Values from experiment

When C6H10O4NF (P-1, Z = 2, 120 K, diffraction) is measured, the cell volume is 399.3 Å³, or 9.07 Å³ per atom.
Researchers measured NaNbO3 (Pca21, Z = 8, diffraction) and found that its cell volume is 471.5 Å³, or 11.79 Å³ per atom.
Researchers measured SmN (Fm-3m, Z = 4) and found that its cell volume is 128 Å³, or 16.00 Å³ per atom.
Researchers measured Ga (Cmcm, 4 atoms per cell, 257 K, diffraction) and found that its cell volume is 74.74 Å³, or 18.68 Å³ per atom.
Researchers measured Eu3Fe5O12 (garnet, Ia-3d, 160 atoms per cell, 298 K) and found that its cell volume is 1963 Å³, or 12.27 Å³ per atom.
Researchers measured InLa3 (ordered Cu3Au type, Pm-3m, Z = 1) and found that its cell volume is 130.7 Å³, or 32.68 Å³ per atom.
Researchers measured Fe4N (ordered fcc, Pm-3m, Z = 1) and found that its cell volume is 54.48 Å³, or 10.90 Å³ per atom.
Researchers measured PrO2 (C1 (fluorite or antifluorite type), Fm-3m, Z = 4) and found that its cell volume is 155.7 Å³, or 12.98 Å³ per atom.
Researchers measured BaTiO3 (hexagonal, P63/mmc, Z = 6) and found that its cell volume is 398.4 Å³, or 13.28 Å³ per atom.
Researchers measured C5H3F2O2 (P21/c, Z = 4, 296 K, diffraction) and found that its cell volume is 516.1 Å³, or 10.75 Å³ per atom.
Researchers measured K2Sr(PO3)4 (tetragonal, I-4, Z = 2, X-ray diffraction) and found that its cell volume is 563.7 Å³, or 14.83 Å³ per atom.
Researchers measured VSO5 (Pnma, Z = 4, diffraction) and found that its cell volume is 328.2 Å³, or 11.72 Å³ per atom.